{"formula": "wurtzite BAs", "sg": "P6₃mc", "xc": "r²SCAN", "stiffness matrix element C11 [GPa]": 345, "stiffness matrix element C12 [GPa]": 53.4, "stiffness matrix element C13 [GPa]": 21.3, "stiffness matrix element C33 [GPa]": 388, "stiffness matrix element C44 [GPa]": 116}
{"formula": "rhombohedral ScSb₃Te₆", "sg": "R3̄m", "case": "Pm replacing Sb, at the defect's most favorable μ limit", "xc": "r2SCAN+rVV10 with HSE06 band edges", "E_form at the VBM (q = +2) [eV]": 1.41, "E_form at the VBM (q = 0) [eV]": 0.43}
{"formula": "hexagonal WSi2", "sg": "P6222", "case": "Si vacancy, in the growth that favours it most", "xc": "r2SCAN with HSE06 band edges", "remark": "further charges may be stable", "defect formation enthalpy with the Fermi energy at midgap [eV]": -0.81}
{"formula": "Cs3Li2I5", "sg": "Imm2", "xc": "HSE", "calculated E_g (direct) [eV]": 4.78, "bandgap calculated with spin–orbit coupling (SOC) [eV]": 4.55, "calculated minimum direct band gap with spin-orbit coupling [eV]": 4.55}
{"formula": "monoclinic Ba₃PtAs", "sg": "P2₁/c", "xc": "r2SCAN+rVV10", "number of 5p electrons per barium atom in filled states": 6.0, "DOS-weighted average of E − E_F over occupied Ba 5p states [eV]": -14.09, "number of 5d electrons per platinum atom in filled states": 9.5, "DOS-weighted average of E − E_F over occupied Pt 5d states [eV]": -2.84, "number of 4s electrons per arsenic atom in filled states": 1.8, "DOS-weighted average of E − E_F over occupied As 4s states [eV]": -9.82}
{"formula": "rhombohedral ZnMn₂CrO₆", "sg": "R3", "case": "+1.5% (0001) biaxial strain", "xc": "HSE", "net spin moment [μ_B/atom]": 0.40}
{"formula": "trigonal CaGaGeH", "sg": "P3m1", "xc": "HSE", "calculated E_g (direct) [eV]": 1.78, "bandgap calculated with spin–orbit coupling (SOC) [eV]": 0.89}
{"formula": "ScIn3S6", "sg": "P21/m", "case": "(010) surface, 3.8 Å film", "xc": "GGA-PBEsol", "surface ionization potential (IP) [eV]": 6.41}
{"formula": "monoclinic Na₂Ca₃PaS₆", "sg": "C2/m", "xc": "r²SCAN", "mean atomic volume [Å3/atom]": 23.1}
{"formula": "cubic Nb₃Sb₂Te₅", "sg": "I4̄3m", "xc": "r2SCAN with spin–orbit coupling", "remark": "The undoped crystal's own electrons and holes change the coefficient by 10 μV/K or more up to 10¹⁹ per cm³ at 900 K, and the second set's often at heavier doping and lower temperature too. Those values hang on the gap, and on giving electrons and holes the same relaxation time. r2SCAN usually makes a gap too narrow. HSE06 gives these bands a gap of 1.17 eV", "intrinsic conductivity per unit relaxation time (σ/τ) at T = 600 K [×10¹⁸ per Ω m s]": 0.00086, "intrinsic conductivity per unit relaxation time (σ/τ) at T = 900 K [×10¹⁸ per Ω m s]": 0.033}
{"formula": "AuAlCr4S8", "sg": "F-43m", "xc": "r2SCAN shifted to the HSE06 gap", "RI (long-wavelength limit)": 2.97, "ε_∞": 8.85, "n at 589 nm": 3.68, "absorption threshold for vertical transitions at α = 1 μm⁻¹ [eV]": 2.08, "calculated blueshift of the absorption onset from the bandgap [eV]": 0.03, "absorption threshold for vertical transitions at α = 10 μm⁻¹ [eV]": 2.40}
{"formula": "PdF2-type NiF2", "sg": "Pa-3", "case": "spins parallel", "xc": "WC", "mean atomic volume [Å3/atom]": 9.9, "lab value": "NiF2 (P42/mnm): volume 11.11 Å³/atom (diffraction)"}
{"formula": "hexagonal TbAuSn", "sg": "P6₃mc", "xc": "HSE", "intrinsic conductivity per unit relaxation time (σ/τ) at room temperature [×10¹⁸ per Ω m s]": 56, "intrinsic conductivity per unit relaxation time (σ/τ) at T = 600 K [×10¹⁸ per Ω m s]": 57, "intrinsic conductivity per unit relaxation time (σ/τ) at T = 900 K [×10¹⁸ per Ω m s]": 60}
{"formula": "Mg5PdAu6", "sg": "Immm", "xc": "r²SCAN", "remark": "metallic, and in good metals electrons carry most of the heat", "ratio of bulk to shear moduli (K/G)": 4.20, "longitudinal sound velocity [km/s]": 3.46, "S-wave velocity V_S [km/s]": 1.47, "mean sound velocity v_m [km/s]": 1.66, "T_Debye [K]": 192, "κ_L,min [W/(m K)]": 0.54}
{"formula": "SrSi6N8", "sg": "Imm2", "xc": "r²SCAN", "rigidity modulus [GPa]": 109, "elastic modulus (E) [GPa]": 268}
{"formula": "orthorhombic Cr₂MnC₂", "sg": "Cmcm", "xc": "r²SCAN", "mean atomic volume [Å3/atom]": 9.1}
{"formula": "monoclinic FePSe", "sg": "P2₁/c", "xc": "r²SCAN", "shortest Fe–P distance [Å]": 2.19, "shortest P–Se distance [Å]": 2.38}
{"formula": "Sr2P2O7", "sg": "Pnma", "case": "electrons", "xc": "r2SCAN with spin–orbit coupling", "peak τ-scaled power factor σS²/τ at room temperature [×10¹⁰ W/(m K² s)]": 3.0, "peak τ-scaled power factor σS²/τ at 600 K [×10¹⁰ W/(m K² s)]": 8.4, "peak τ-scaled power factor σS²/τ at 900 K [×10¹⁰ W/(m K² s)]": 15}
{"formula": "BeCu2SiTe4", "sg": "I-4", "xc": "r²SCAN", "lowest zone-centre optic mode frequency (negative when imaginary) [1/cm]": 64.81, "direction-averaged lattice contribution to the thermal conductivity at room temperature [W/(m K)]": 11.25, "in-plane (⊥ c) lattice thermal conductivity at room temperature [W/(m K)]": 11.19, "c-axis phonon thermal conductivity κ_ph at room temperature [W/(m K)]": 11.39, "mean phonon thermal conductivity κ_ph at room temperature, excluding phonon-isotope scattering [W/(m K)]": 11.64}
{"formula": "U4Re7Si6", "sg": "Im-3m", "xc": "r²SCAN", "bulk modulus K [GPa]": 214}
{"formula": "tetragonal Sc₂FeGa₈", "sg": "P4/mmm", "xc": "r2SCAN with spin–orbit coupling", "magnetic anisotropy constant K [MJ/m³]": -0.17, "magnetocrystalline anisotropy (MCA) [meV per magnetic atom]": -0.19}
{"formula": "orthorhombic Na₂CdTiF₈", "sg": "Cmmm", "xc": "r²SCAN", "⟨q_Bader⟩(Na) [e]": 0.91, "⟨q_Bader⟩(Cd) [e]": 1.50, "⟨q_Bader⟩(Ti) [e]": 2.55, "⟨q_Bader⟩(F) [e]": -0.73}
{"formula": "tetragonal ZrPd₆Te", "sg": "P4/mmm", "xc": "r²SCAN", "optical absorption per unit volume of a small spherical particle in water between 400 and 700 nm [μm²/μm³]": 12, "optical absorption per unit volume of a small spherical particle in water between 700 and 1350 nm [μm²/μm³]": 6.0}
{"formula": "β-AgVO3", "sg": "Cm", "case": "Sr on Ag's site, site 2a at 0.3 0 0.91", "xc": "r2SCAN with HSE06 band edges", "remark": "further charges may be stable", "ZPL position for hole capture by a center of charge 0 [eV]": 2.45, "Franck-Condon shift d_FC for capture of a hole by a center of charge 0 [eV]": 0.31, "mean phonon energy of the q → q + 1 hole-capture transition with q = 0 [meV]": 75, "lower-bound estimate of the Huang–Rhys parameter S for hole trapping in charge state 0": 4.2, "classical energy barrier for hole capture by multiphonon emission at charge 0 [eV]": 3.64, "peak photon energy emitted if hole capture by the 0 charge state is radiative [eV]": 2.14}
{"formula": "orthorhombic B₄BiAsSb₂", "sg": "Amm2", "case": "+1.6% (001) biaxial strain", "xc": "LDA", "median photon energy hν for optical transitions [eV]": 4.371}
{"formula": "monoclinic Li₄CuTeO₆", "sg": "C2", "xc": "HSE", "magnitude of the largest Cu magnetic moment within atomic spheres [μB]": 0.75}
{"formula": "monoclinic Ba₂CuTeO₆", "sg": "C2/m", "xc": "PBE+D3", "remark": "without LO-TO splitting", "ω_max(Γ) [1/cm]": 643}
{"formula": "orthorhombic Y₆Au₅Ga", "sg": "Immm", "xc": "r²SCAN", "plasma frequency ω_p [eV]": 3.98, "root-mean-square Fermi velocity [×10⁵ m/s]": 5.22, "figure of merit ρ_0λ [×10⁻¹⁶ Ω m²]": 17.1, "lowest plasma frequency ω_p [eV]": 3.84, "ħω_p (max) [eV]": 4.13, "resistivity–mean free path product along the best axis [×10⁻¹⁶ Ω m²]": 16.0}
{"formula": "orthorhombic YWN₃ (010) surface", "sg": "Ama2", "case": "14.5 Å thick", "xc": "GGA-PBEsol", "E_surf [J/m^2]": 1.04}
{"formula": "Eu2PI", "sg": "R-3m", "xc": "r2SCAN+rVV10", "V_zz(Eu) [×10²¹ V/m²]": 5.25, "quadrupole asymmetry parameter for europium": 0.00, "Eu quadrupolar coupling magnitude [MHz]": 115, "highest ν_NQR(Eu) [MHz]": 34.4, "V_zz(P) [×10²¹ V/m²]": 1.14, "quadrupole asymmetry parameter for phosphorus": 0.00}
{"formula": "C7H12ClNO3S", "sg": "P-1", "xc": "r2SCAN+rVV10", "formation energy from the elements [eV/atom]": -0.42}
{"formula": "Zr2NbSb", "sg": "Ama2", "xc": "SevenNet-0 (machine-learned potential)", "lowest zone-centre optic mode frequency (negative when imaginary) [1/cm]": 82.40}